compound & symmetry & method & calculated electronic band gap [eV] & observed \\
\hline
Ga$_2$AlP$_3$ & I$\bar{4}$m2 & HSE06@PBE & 2.28 & - \\
Li$_2$CuP & Cmcm & DFT-HSE06 & 0.48 & - \\
LaCo2B2 & I4/mmm & DFT-r2SCAN & 0.00 & band gap = 0 eV (metallic, no gap) \\
SO$_3$I$_2$Cl & C2/m & DD-r2SCANH with spin-orbit coupling & 1.67 & - \\